Ag7CuI8 (F-43m, #216) was studied in r²SCAN+rVV10, where its V/N equals 33 Å^3/atom.

Within DFT-r2SCAN, andalusite-type Al2GeO5 is found to have a V/N of 11 Å^3/atom.

Within r²SCAN+rVV10, C4H5N3O2 (P2_1/c, #14) is found to have a V/N of 9 Å^3/atom. Experiment gives C4H5N3O2 (P21/c) a volume of 10.38 Å³/atom (293 K, diffraction).

BaSb2Se4 (Cc, #9) was studied in r²SCAN+rVV10, where its V/N equals 30 Å^3/atom. When BaSb2Se4 (P21/c) is measured, the volume is 29.31 Å³/atom (diffraction).

Within DFT-HSE06, Cu3AsTe4 (I-42m, #121) is found to have a V/N of 27 Å^3/atom.

Within DFT-r2SCAN, La2Co2In (Pbam, #55) is found to have a V/N of 24 Å^3/atom.

Within DFT-r2SCAN, CdZn2HgSe3Te (Cm) (Cm order with 67% unlike pairs) is found to have a V/N of 27 Å^3/atom.

LiRh2As (Fm-3m, #225) was studied in DFT-r2SCAN, where its V/N equals 13 Å^3/atom.